{"compound": "Ce(IO₃)₃", "space_group": "P2₁/c", "method": "DFT (r2SCAN)", "local magnetic moment on Ce [μB]": 0.95}
{"compound": "PbMn₄S₈", "space_group": "R3̄m", "method": "DFT (r2SCAN)", "local magnetic moment on Pb [μB]": 0.07}
{"compound": "VPd₁₄Zn", "space_group": "P4/mmm", "method": "DFT (r2SCAN)", "local magnetic moment on V [μB]": 1.58}
{"compound": "K₂CuFe(CN)₆", "space_group": "C2/m", "method": "DFT (r2SCAN)", "local magnetic moment on Cu [μB]": 0.70, "local magnetic moment on Fe [μB]": 0.05}
{"compound": "AgMn3(CO3)4", "space_group": "R32", "method": "r²SCAN+U", "local magnetic moment on Ag [μB]": -0.03, "local magnetic moment on Mn [μB]": 4.05}
{"compound": "Ca₂CrZrO₆", "space_group": "P2₁/c", "method": "r²SCAN+U", "local magnetic moment on Cr [μB]": 1.70}
{"compound": "FeCu₃", "space_group": "R3̄m", "method": "DFT (r2SCAN)", "local magnetic moment on Fe [μB]": 2.92}
{"compound": "La₅Ga₂Te", "space_group": "I4/mcm", "method": "DFT (r2SCAN)", "local magnetic moment on Ga [μB]": -0.04}
{"compound": "Y₁₀NiSb₅", "space_group": "Pmc2₁", "method": "r²SCAN+rVV10", "local magnetic moment on Ni [μB]": 0.06}
{"compound": "NaLiUBr₆", "space_group": "P3̄1c", "method": "r²SCAN+U", "local magnetic moment on U [μB]": 1.96}
{"compound": "Sr₂YMoO₆", "space_group": "P2₁/c", "method": "r²SCAN+U", "local magnetic moment on Mo [μB]": 0.54}
{"compound": "MnCrTe₃", "space_group": "R3̄", "method": "r²SCAN+rVV10", "local magnetic moment on Mn [μB]": 4.09, "local magnetic moment on Cr [μB]": 3.30, "local magnetic moment on Te [μB]": -0.18}
{"compound": "FeNi3", "space_group": "Cmmm", "method": "DFT (r2SCAN)", "local magnetic moment on Fe [μB]": 3.05, "experimental value": "FeNi3 (Pm-3m): ordered moment = 2.75 μB (for Fe, neutron diffraction)"}
{"compound": "Cu₃MgNi₄O₁₂", "space_group": "Im3̄", "method": "r²SCAN+U", "local magnetic moment on Ni [μB]": 1.00, "local magnetic moment on O [μB]": -0.10}
{"compound": "MoP₂O₇", "space_group": "P2₁/c", "method": "r²SCAN+U", "local magnetic moment on Mo [μB]": 1.12}
{"compound": "KPu₂Cl₆", "space_group": "P3̄1m", "method": "r²SCAN+U", "local magnetic moment on Pu [μB]": 5.12}